Simulation summary

LDA gives Mo$_{2}$CuAl (space group P4/mmm, #123) (at the lattice parameters of Ti$_{2}$CuAl) a calculated E$_{gap}$ of 0.00 eV.

r2SCAN predicts that reidite (zirconium(IV) silicate) (space group I4$_{1}$/a, #88) (+1.5% biaxial strain parallel to (110), zero out-of-plane strain) has a calculated E$_{gap}$ of 4.59 eV. Experiment gives unstrained ZrSiO4 (body-centred tetragonal, I41/amd) a band gap of 6.5 eV (approximate).

HSE06 predicts that Cr2Ti3Sb(PO4)6 (space group P1) has a calculated E$_{gap}$ of 1.84 eV.

HSE06 gives K$_{2}$BaPaTe$_{4}$ (space group P2/m, #10) a calculated E$_{gap}$ of 2.03 eV.

HSE06 gives SrCaGeS4 (space group P21/m) a calculated E$_{gap}$ of 3.39 eV.

r2SCAN gives Hf$_{6}$CN$_{5}$ (space group C2/m, #12) a calculated E$_{gap}$ of 0.00 eV.

HSE06 gives Ga2BiAs (space group I-42d) a calculated E$_{gap}$ of 0.00 eV.

HSE06 gives RbIn$_{2}$PuI$_{6}$ (space group R3, #146) a calculated E$_{gap}$ of 1.87 eV.

r2SCAN gives Ag2TeS (space group P21) a calculated E$_{gap}$ of 0.68 eV.

r2SCAN+rVV10 predicts that C15H20N2O (space group Cc) has a calculated E$_{gap}$ of 3.49 eV.

r2SCAN gives TmPtScO$_{5}$ (space group P3m1, #156) (remark: 4f levels left out) a calculated E$_{gap}$ of 1.58 eV.

r2SCAN gives KCuC$_{2}$ (space group P4/mmm, #123) a calculated E$_{gap}$ of 1.86 eV.

HSE06 gives MnCr$_{2}$HfS$_{6}$ (space group R3, #146) a calculated E$_{gap}$ of 1.36 eV.

HSE06 gives InGa$_{4}$As$_{2}$P$_{3}$ (space group R3m, #160) (at the lattice parameters of InAl$_{4}$As$_{2}$P$_{3}$) a calculated E$_{gap}$ of 1.50 eV.

HSE06 gives silver(I) triflate (space group R$\bar{3}$, #148) a calculated E$_{gap}$ of 4.72 eV.

r2SCAN predicts that Rb$_{2}$NaLiZn$_{2}$O$_{4}$ (space group Cm, #8) has a calculated E$_{gap}$ of 2.26 eV.

HSE06 predicts that YC2 (space group Fmmm) has a calculated E$_{gap}$ of 0.00 eV. When YC2 (I4/mmm) is measured, the band gap is 0 eV (a metal, no gap).

GW (G0W0@r2SCAN) gives In$_{2}$Ga$_{3}$P$_{4}$As (space group Cm, #8) a calculated E$_{gap}$ of 1.74 eV.

LDA gives MgZnHg$_{2}$S$_{4}$ (space group Cm, #8) a calculated E$_{gap}$ of 0.62 eV.

HSE06 gives LiMoFeAl (space group F$\bar{4}$3m, #216) a calculated E$_{gap}$ of 0.00 eV.

r2SCAN gives TiMo$_{3}$S$_{4}$Te$_{4}$ (space group P3m1, #156) (-1% [11$\bar{2}$0] uniaxial strain) a calculated E$_{gap}$ of 0.00 eV.

HSE06 predicts that Rb$_{2}$NpO$_{2}$Br$_{4}$ (space group C2/m, #12) has a calculated E$_{gap}$ of 2.73 eV.

DD-RSH-CAM predicts that Lu4Se5S (space group Pm) has a calculated E$_{gap}$ of 2.79 eV.

AM05 predicts that In$_{2}$Ga$_{3}$P$_{3}$As$_{2}$ (space group R3m, #160) has a calculated E$_{gap}$ of 0.18 eV.